{"formula": "CsH", "sg": "Pm-3m, no. 221", "xc": "r2SCAN+rVV10", "volume [Å^3/atom]": 26.6, "experimental value": "CsH (Fm-3m): volume = 32.40 Å³/atom (diffraction)"}